Simulation summary

DFT (r2SCAN) run on VCrMnRu in F-43m finished: V local moment = 1.12 μ_B, Cr local moment = -2.64 μ_B, Mn local moment = 3.59 μ_B
DFT (r2SCAN) run on ordered ZnSe₀.₂S₀.₈ in P3m1 finished: spontaneous polarization = 62.3 μC cm⁻², ferroelectric switching barrier (upper bound) = 165 meV per atom, upper bound on the polar well depth = 165 meV per atom, upper limit on the intrinsic ferroelectric switching field Esw = 50.6 MV/cm, energy difference ΔE (non-polar reference minus polar structure) = 165 meV per atom
r²SCAN with spin–orbit coupling run on Mo₃Te₂Se₂S₂ in P3m1 (remark: The undoped crystal's own electrons and holes change the coefficient by 10 μV/K or more up to 10²⁰ per cm³ at 300 K, up to 10²¹ at 600 K and up to 10²¹ at 900 K, and the second set's often at heavier doping and lower temperature too. Those values hang on the overlap, and on giving electrons and holes the same relaxation time. r2SCAN can close a real gap. HSE06 gives these bands no gap) finished: undoped Seebeck coefficient at 300 K in the density-of-states scattering model = -61 uV/K, undoped Seebeck coefficient at 600 K in the density-of-states scattering model = -66 uV/K, undoped Seebeck coefficient at 900 K in the density-of-states scattering model = -67 uV/K
DFT (r2SCAN) run on MgNiGe in Pnma finished: ωp,mid/ωp,max (principal values) = 0.81, solar absorptance αs (flat surface) = 39 %, visible light transmittance of a film 10 nm thick = 35 %, −ε1/ε2 at 633 nm = 0.41, reflectance at 633 nm = 59 %, reflectance difference between polarizations at 633 nm = 11 points
r²SCAN+U run on Cr₄Ti₅GeO₁₈ in P1 (remark: the magnetic order is undecided) finished: max. atomic moment = 2.39 μ_B, magnetisation μ0M = 0.25 T, E(lowest non-FM order) − E(FM) = -6 meV per magnetic atom
DFT (r2SCAN) run on Zn₃P₂S₈ in P3̄m1 finished: atomic volume = 22 Å³ per atom [experimental value: Zn3P2S8 (P-4n2): volume = 21.31 Å³/atom (diffraction)]
DFT (r2SCAN) run on pyrochlore Yb₂Ru₂O₇, 300 K finished: upper cut-off frequency enclosing 50% of the integrated spectral thermal conductivity κ(ω) for 100 nm grains = 60 1/cm, upper cut-off frequency enclosing 90% of the integrated spectral thermal conductivity κ(ω) for 100 nm grains = 267 1/cm
DFT (r2SCAN) run on La₂Au₄AlSi₃ in P4̄m2 finished: size of the Al NMR quadrupolar coupling CQ = 8.71 MHz, frequency of the uppermost Al NQR line = 2.61 MHz